Benchmark for BaNiS2 (P4/nmm)

Lattice constant a: expt.: 4.43 Å (tetragonal, single crystal) | calculated: GGA-PBEsol 4.339 Å; GGA-PBE 4.413 Å
Volume: expt.: 21.82 Å³/atom (diffraction) | calculated: PET-OMat-S (machine-learned potential) 21.99 Å³/atom; PET-MAD-S 1.6 (machine-learned potential) 21.61 Å³/atom; GGA-PBE 21.82 Å³/atom; optB86b-vdW 21.22 Å³/atom; WC 20.84 Å³/atom; SevenNet-l3i5 (machine-learned potential) 21.93 Å³/atom; PET-OMAD-S (machine-learned potential) 20.71 Å³/atom; r²SCAN 22.39 Å³/atom; GGA-PBEsol 20.62 Å³/atom; r2SCAN+rVV10 21.89 Å³/atom; LDA 20.21 Å³/atom; vdW-DF2 23.77 Å³/atom
Density: expt.: 4.93 g/cm³ (tetragonal, single crystal, from cell volume, X-ray); 4.94 g/cm³ (tetragonal, single crystal, directly measured density) | calculated: GGA-PBEsol 5.238 g/cm³; optB86b-vdW 5.09 g/cm³; GGA-PBE 4.95 g/cm³; r²SCAN 4.82 g/cm³; r2SCAN+rVV10 4.93 g/cm³
Lattice constant c: expt.: 8.893 Å (tetragonal, single crystal) | calculated: GGA-PBEsol 8.761 Å; GGA-PBE 8.961 Å